PBEsol run on Ga1 In2 N3 in P3̄m1, trigonal, +1% (0001) biaxial strain finished: calculated lowest direct band-gap energy E_dir = 0.594 eV
LDA run on C1 Si1 in P3m1, trigonal, +1% [11̄00] uniaxial strain finished: calculated lowest direct band-gap energy E_dir = 2.173 eV; vs experiment: unstrained C1 Si1 (cubic, F-43m): smallest direct gap = 6.0 eV (300 K)
mBJ run on Hf1 O1 S1 in P2₁3, cubic finished: calculated lowest direct band-gap energy E_dir = 4.701 eV
GW (G₀W₀@PBE) run on Bi1 S2 Tl1 in R3̄m, rhombohedral finished: calculated lowest direct band-gap energy E_dir = 0.536 eV; vs experiment: band gap = 0.4 eV
PBE+D3(BJ) run on HfSe2, sheet finished: calculated lowest direct band-gap energy E_dir = 1.460 eV
HSE06 run on ZnTe in F-43m, +3% biaxial strain in the (001) plane finished: calculated lowest direct band-gap energy E_dir = 1.994 eV; vs experiment: unstrained ZnTe (zinc blende, F-43m): band gap = 2.25 eV
MS2 run on cubic BAs, pressure: 16 GPa finished: calculated lowest direct band-gap energy E_dir = 4.038 eV; vs experiment: BAs (F-43m) at ambient pressure: smallest direct gap = 4.12 eV (298 K, ellipsometry)
LDA run on Ge1 O6 Si2 in C222, orthorhombic, (001) biaxial strain, ε∥ = -1.5%, ε⊥ = 0 finished: calculated lowest direct band-gap energy E_dir = 4.510 eV
PBE0@PBE run on Be3ZnO4 in Amm2 finished: calculated lowest direct band-gap energy E_dir = 6.229 eV
PBEsol run on gamma-CuBr in F-43m, at 1.5 GPa finished: calculated lowest direct band-gap energy E_dir = 0.488 eV; vs experiment: CuBr (F-43m) at ambient pressure: band gap = 3.08 eV
HSE06+D3(BJ) run on Al1 H3 in Pnnm, orthorhombic finished: calculated lowest direct band-gap energy E_dir = 4.489 eV; vs experiment: Al1 H3 (R-3c): optical gap = 3.72 eV (powder, UV-vis diffuse reflectance absorption edge)
LDA run on zinc-blende CdS in F-43m, -0.75% biaxial strain in the (111) plane finished: calculated lowest direct band-gap energy E_dir = 1.152 eV; vs experiment: unstrained CdS (F-43m): band gap = 2.5 eV